Computed values

Ca2SeI2 (space group R-3m) was studied in the RPA on the volume (on PBE's orbitals), where its RPA equilibrium volume equals 34.29 Å³ per atom. Cs3ScCl6 (space group Fm-3m) was studied in the RPA on the volume (on PBEsol's orbitals), where its RPA equilibrium volume equals 36.41 Å³ per atom. Experimentally, it has a volume of 34.44 Å³/atom (293 K, diffraction).